Computed values

r2SCAN gives hexagonal TiMn2GaC2 (P6_3/mmc) a bulk modulus of 166 GPa.
r2SCAN with HSE06 band edges predicts that substitutional Al on the Mg site in antifluorite Mg2Ge (Fm-3m) has an E(+/0) - E_VBM of 0.50 eV and an E_CBM - E(+/0) of 0.01 eV.
HSE06 + SOC gives B20 RuGe an intrinsic σ/τ at 300 K of 0.00046 ×10¹⁸ per Ω m s, an intrinsic σ/τ at 600 K of 0.18 ×10¹⁸ per Ω m s and an intrinsic σ/τ at 900 K of 1.5 ×10¹⁸ per Ω m s.
r2SCAN+U predicts that monoclinic Na3In2CrO6 (C2/m) has an E_form of -2.03 eV/atom.
r2SCAN predicts that tetragonal CaPtAuIn2 (P4/nmm) has a Pt 5d electron count per atom (filled states) of 9.2, a mean energy of the filled platinum 5d states measured from the Fermi level of -3.22 eV, an Au 5d electron count per atom (filled states) of 9.7, a mean energy of the filled gold 5d states measured from the Fermi level of -4.73 eV, an In 5s electron count per atom (filled states) of 1.3 and a mean energy of the filled indium 5s states measured from the Fermi level of -5.86 eV.
r2SCAN gives Cu3SbTe4 (I-42m) (remark: metallic, and in good metals electrons carry most of the heat; the lattice part leaves out scattering by electrons, so may be too high) a minimum optical phonon frequency ω_min at the Γ point (imaginary modes negative) of 53.36 cm⁻¹, a mean κ_lat (T = 300 K) of 6.027 W m⁻¹ K⁻¹, a lattice contribution to the thermal conductivity normal to the c axis at 300 K of 6.254 W m⁻¹ K⁻¹, a κ_L,c(300 K) of 5.572 W m⁻¹ K⁻¹ and an average lattice thermal conductivity of the isotopically pure crystal at 300 K of 6.113 W m⁻¹ K⁻¹. In experiments on Cu3SbTe4 (phase not stated), the thermal conductivity is 5 W/(m K) (300 K).
r2SCAN predicts that MoCr2Si6 (C222) has a position of the strongest infrared absorption band of 376 cm⁻¹, an absolute infrared intensity of the most intense band of 3332 km/mol, an IR intensity summed over all modes of 17798 km/mol and a highest polar LO phonon frequency of 498 cm⁻¹.
r2SCAN gives rhombohedral BaCo6S8 (R-3) an average volume per atom of 16.9 Å3/atom.
r2SCAN predicts that tetragonal ZnSnP2 (P-4m2) (under biaxial strain of +1% in the (001) plane) has a relative change in the (001) interplanar spacing of -0.998 %.
r2SCAN predicts that BaTiSeS2 (C2221) (remark: elastically unstable) has a C44 of -0.4 GPa, a C55 of -5.8 GPa and a C66 of 16.5 GPa.
r2SCAN predicts that orthorhombic MnNi6Pt5 (Cmmm) has a calculated E_g (with SOC) of 0.00 eV.
HSE06 with r2SCAN's spin-orbit shift gives a vertical PtTeS/PtS2 heterostructure of monolayers a calculated band gap E_g of the bottom layer of 2.62 eV and a calculated band gap E_g of the top layer of 1.23 eV.
r2SCAN predicts that tetragonal La3Ru2Au (P4/mmm) (remark: metallic, and in good metals electrons carry most of the heat) has a B/G of 4.70, a longitudinal sound velocity of 3.36 km s⁻¹, a shear wave velocity of 1.37 km s⁻¹, a v_m of 1.55 km s⁻¹, a Debye temp. of 160 K and a minimum lattice contribution to the thermal conductivity of 0.41 W m⁻¹ K⁻¹.
r2SCAN predicts that monoclinic PtCu3Zn (C2/m) has a plasma energy of 6.68 eV, an RMS Fermi velocity of 8.40 ×10⁵ m/s, a ρλ of 9.60 ×10⁻¹⁶ Ω m², a smallest principal plasma frequency of 6.28 eV, an ω_p,max of 7.17 eV and a ρλ product along the best axis of 8.62 ×10⁻¹⁶ Ω m².
HSE06 predicts that substitutional B on the Si site neighboring substitutional Ge on the Si site in 4H-SiC (remark: shallow levels aren't counted) has a maximum stable charge of 0 e and a most negative thermodynamically stable charge state of -1 e.
r2SCAN gives NiGa on InGaAs2(001) an interface energy E_int of 0.88 J/m2.
r2SCAN predicts that monoclinic Au3Sn3Sb (P2_1/m) has an electric field gradient V_zz at Sb of 14.1 ×10²¹ V/m², a Sb quadrupolar asymmetry parameter η_Q of 0.61, a size of the Sb NMR quadrupolar coupling C_Q of 185 MHz and a max. NQR freq. (Sb) of 52.3 MHz.
HSE06 predicts that a (001)-oriented orthorhombic ScNbCo2Bi2 surface (Pmn2_1) (half a layer of Co termination above Co and NbBi, from the bulk band edges) has a CBM depth below vacuum of 2.87 eV.
r2SCAN gives tetragonal MgTi4Zn5 (P4/mmm) an Im ε_inter at ħω = 3 eV of 16 and an Im ε_inter at ħω = 5 eV of 6.9.
r2SCAN gives hexagonal YRhIn (P-62m) a plasma energy of 3.31 eV, an RMS Fermi velocity of 3.91 ×10⁵ m/s, a ρλ of 18.9 ×10⁻¹⁶ Ω m², a smallest principal plasma frequency of 2.83 eV, an ω_p,max of 4.11 eV and a ρλ product along the best axis of 12.4 ×10⁻¹⁶ Ω m².
r2SCAN gives a (110)-oriented tetragonal Ba5AuAg4 surface (P4/mmm) (8.5-Å-thick slab) a ⟨d_NN⟩ of 3.421 Å, a slab thickness between the outermost nuclei of 5.877 Å and a minimum interatomic distance of 3.291 Å.
r2SCAN predicts that a (0001)-oriented rhombohedral Pt3Te8 surface (R-3) (3.6-Å-thick slab) has a ⟨d_NN⟩ of 2.554 Å, a slab thickness between the outermost nuclei of 1.640 Å and a minimum interatomic distance of 2.513 Å.
r2SCAN+rVV10 predicts that PbTcO4Cl (C2/m) has an energy separation between the two highest valence bands of 0.27 eV.
HSE06 gives Zn4B6O13 (I-43m) a calculated band gap E_g of 5.46 eV. In the lab, it shows a band gap of 5.71 eV (UV cutoff edge in transmission).